Simulation summary

Within r2SCAN+rVV10 with HSE06 band edges, the Cd vacancy (V_Cd) in ordered CdTe₀.₂S₀.₈ (I4̄m2) (crystallographic site 4e, x/a = 0, y/b = 0, z/c = 0.19) (remark: further charges may be stable) is found to have a zero phonon line (electron capture at charge -1) of 0.17 eV, a relaxation energy (electron capture at charge -1) of 0.31 eV, a mean phonon energy (electron capture at charge -1) of 20 meV, a lower bound on the Huang Rhys factor (electron capture at charge -1) of 15.4 and a classical barrier to nonradiative capture (electron capture at charge -1) of 0.02 eV.
Within r2SCAN meta-GGA, SrPO3F (P21/c) (at 300 K) is found to have a lattice thermal conductivity of 1.9 W/(m K), an isotopically pure lattice thermal conductivity of 1.9 W/(m K), a lattice thermal conductivity in 100 nm grains of 1.7 W/(m K), a lattice thermal diffusivity of 0.91 mm²/s, an isochoric heat capacity of 2.14 MJ/(m³ K) and a heat capacity weighted anharmonic linewidth percent of frequency of 2.5.
Within r2SCAN+D3(BJ), ordered In₀.₂₅Ga₀.₇₅P (P3m1) ((101̄0) biaxial strain, ε = -3.6%) is found to have a lowest optical phonon at the zone centre (negative if imaginary) of 45.72 cm⁻¹.
Within HSE06 hybrid DFT, LiY3MgAs4 (P2/m) is found to have a theoretical band gap of 0.11 eV.
BiSbTe₃ (P2/m) was studied in r2SCAN+rVV10, where its layer electron affinity equals 4.29 eV, its layer thickness between outermost nuclei equals 7.50 Å, its layer spacing in the crystal equals 10.42 Å and its shortest contact between layers equals 3.87 Å.
NaBeSb (P4/nmm) was studied in r2SCANh, where its volume equals 21.2 Å³/atom. Measurements on NaBeSb (P63/mmc) find a volume of 23.10 Å³/atom (diffraction).
Within r2SCAN+rVV10, RhTeAt (C2/m) is found to have a mean electron mass of 0.26 m_e.
Within r2SCAN+rVV10, AuInSe₂ (P1̄) is found to have an energy of formation of -0.38 eV/atom.
Within HSE06 hybrid DFT, LiGe₂ (R3̄m) is found to have a density of states within about 0.2 eV of the Fermi level of 0.279 states/eV per atom and a mean Fermi velocity of 8.906 10⁵ m/s.
Within r2SCAN meta-GGA, CaRuRhC₂(100) surface (I4̄m2) (3.7 Å thick film) is found to have a surface energy of 1.31 J/m2.
Within r2SCAN + spin-orbit coupling, electrons in KCuThS3 (Cmcm) is found to have a Seebeck coefficient at 900 K (doping 1e+18 per cm³) of -656 μV/K, a Seebeck coefficient at 900 K (doping 1e+19 per cm³) of -458 μV/K, a Seebeck coefficient at 900 K (doping 1e+20 per cm³) of -265 μV/K and a Seebeck coefficient at 900 K (doping 1e+21 per cm³) of -99 μV/K.
Mg-site vanadium in Rb₂Mg₅As₄ (Cmcm) (8f site, fractional coordinates 0, 0.36, 0.61) was studied in DD-RSH-CAM, where its transition level below conduction band (+1/0) equals 1.85 eV.
K₂SrCdSb₂ (Pmc2₁) (start: r²SCAN) was studied in G0W0@r2SCAN, where its least direct gap by G0W0 from r2SCAN equals 1.06 eV and its excess of the least direct gap over the band gap by G0W0 from r2SCAN equals 0.00 eV.
Within r2SCAN meta-GGA, ZnSnSi₂O₆ (C2/c) is found to have a field gradient Vzz (Si) of -2.42 ×10²¹ V/m² and a field gradient's asymmetry (Si) of 0.26.
Ag2MgF5 (Pbcn) was studied in HSE06 hybrid DFT, where its theoretical gap of one spin equals 4.06 eV.
Ba₂NiP₂ (I4/mmm) was studied in AM05, where its density of states within about 0.2 eV of the Fermi level equals 0.858 states/eV per atom, its spin polarisation near the Fermi level equals -14.81 % and its largest spin moment on one atom equals 0.519 μB.
La₄CoSb₂ (I4/mmm) was studied in r2SCAN+rVV10, where its wavelength (dip in reflectance) equals 500 nm and its reflectance (dip in reflectance) equals 38 %.
Within r2SCAN meta-GGA, La₂Pd₂O₇ (Fd3̄m) (T = 300 K) is found to have a cubic forces at classical thermal displacements percent of harmonic of 14, a four phonon percent of heat carrying phonons scattering of 13 and a tunnelling percent of conductivity of 6.
Within GW (G0W0@HSE06), SnSi5 (I-4m2) is found to have a theoretical smallest direct gap of 0.982 eV.
Antisite Cd on the Sn sublattice (Cd_Sn) in Cs₂CdSn₃Se₈ (P2₁2₁2₁) (Wyckoff site 4a, x = 0.23, y = 0.43, z = 0.98) was studied in r2SCAN+rVV10 with HSE06 band edges (remark: further charges may be stable), where its transition level above valence band (+2/0) equals 0.51 eV, its transition level below conduction band (+2/0) equals 1.50 eV, its transition level above valence band (0/-1) equals 1.16 eV, its transition level below conduction band (0/-1) equals 0.86 eV, its transition level above valence band (-1/-2) equals 1.30 eV and its transition level below conduction band (-1/-2) equals 0.72 eV.
TiOF2 (C2221) was studied in r2SCAN+rVV10 shifted to the HSE06 gap, where its refractive index at long wavelengths equals 1.89, its electronic permittivity equals 3.59, its refractive index at 589 nm equals 1.95, its birefringence at long wavelengths equals 0.123, its birefringence at 589 nm equals 0.142 and its Abbe number equals 23.
Pb3Bi2Te6 (R-3m) was studied in rVV10, where its lowest optical phonon at the zone centre (negative if imaginary) equals 20.99 cm⁻¹.
B3 ZnO (uniaxial strain ε = +4.5% along [001]) was studied in DFT (PBEsol), where its lowest optical phonon at the zone centre (negative if imaginary) equals 368.9 cm⁻¹, its mean lattice thermal conductivity at 300 K equals 48.77 W/(m K), its lattice thermal conductivity across the c axis at 300 K equals 47.34 W/(m K), its lattice thermal conductivity along the c axis at 300 K equals 51.65 W/(m K) and its mean lattice thermal conductivity at 300 K with a single isotope of each element equals 54.24 W/(m K). In experiments on unstrained ZnO (P63mc), the thermal conductivity is 54 W/(m K) (single crystal, along c, 300 K). In experiments on unstrained ZnO (wurtzite, P63mc), the thermal conductivity is 0.54 W/(cm K) (300 K) and the thermal conductivity is 60 W/(m K) (in the basal plane).
Ag₂Pd₇F₁₈ (P2₁/c) was studied in r2SCAN+rVV10, where its largest atomic moment equals 1.35 μB and its magnetisation equals 0.00 T.
Within Meep, on r2SCAN, SrOs₂RhIrB₄ (P2) is found to have a wire-grid extinction ratio at 365 nm of 36.5 dB and a wire-grid transmittance at 365 nm of 63 %.
La₄SnBiTe₂ (P2/m) was studied in r2SCAN+rVV10, where its permittivity at 633 nm (ε1) equals 8.5 and its permittivity at 633 nm (ε2) equals 8.7.
Electron carriers in quartz-type BPO₄ (P3₁21) was studied in r2SCAN + spin-orbit coupling, where its highest power factor over relaxation time (300 K) equals 3.1 ×10¹⁰ W/(m K² s), its highest power factor over relaxation time (600 K) equals 8.5 ×10¹⁰ W/(m K² s) and its highest power factor over relaxation time (900 K) equals 15 ×10¹⁰ W/(m K² s).
PtCu₂AuZn₄ (Pmm2) was studied in r2SCAN meta-GGA, where its states at the Fermi level equals 0.26 per eV per atom.
RbLiCdO₂ (C2/m) ((001) biaxial strain, ε = +1%) was studied in r2SCAN meta-GGA, where its volume equals 16.4 Å³/atom.
V2MoMn3B4 (Amm2) was studied in r2SCAN meta-GGA, where its mean Bader basin volume (V) equals 8.8 Å³, its mean Bader basin volume (Mo) equals 12.6 Å³, its mean Bader basin volume (Mn) equals 10.1 Å³ and its mean Bader basin volume (B) equals 9.2 Å³.
S (Cmme) (P = 1.5 GPa) was studied in r2SCAN+D3(BJ), where its lowest optical phonon at the zone centre (negative if imaginary) equals 83.27 cm⁻¹.
Fe₂Al₅ (P6₃/mmc) was studied in r2SCAN + spin-orbit coupling, where its magnetic anisotropy constant equals 0.021 MJ/m³ and its magnetic anisotropy energy equals 0.0065 meV per magnetic atom.